crystal; space group; case; experimental value; method; volume [Å³/atom]
MgGeN2; I-42d, No. 122; -; -; r²SCAN+rVV10; 11.7
Ag3SbS2Se2; C2, No. 5; -; -; HSE06; 26.2
NiO2H; Cm, No. 8; -; -; r²SCAN+U; 8.2
TiHfSbP; P-6m2, No. 187; -; -; r2SCAN; 19.3
Zr3GeO8; I-42m, No. 121; under an applied pressure of 3 GPa; Zr3GeO8 (I-42m) at ambient pressure: volume = 10.91 Å³/atom (diffraction); rigid-ion Morse (force field); 10.9
beta-MoFeO4; -; -; -; r²SCAN+U; 13.8
WO3; Pm-3m; -; WO3 (P21/c): volume = 13.24 Å³/atom (diffraction); vdW-DF-C09; 13.9
Sn2Pb6Te3SSe4; Cm, No. 8; -; -; r2SCAN; 30.9
Zn2PtNi5; I4/mmm, No. 139; -; -; r2SCAN; 11.8
GaInSc2N4; Ima2, No. 46; -; -; HSE06; 13.9
Dy5Se6S; C2/m, No. 12; -; -; r²SCAN+rVV10; 25.0
Er4Sb3; I-43d, No. 220; -; -; r²SCAN+rVV10; 26.3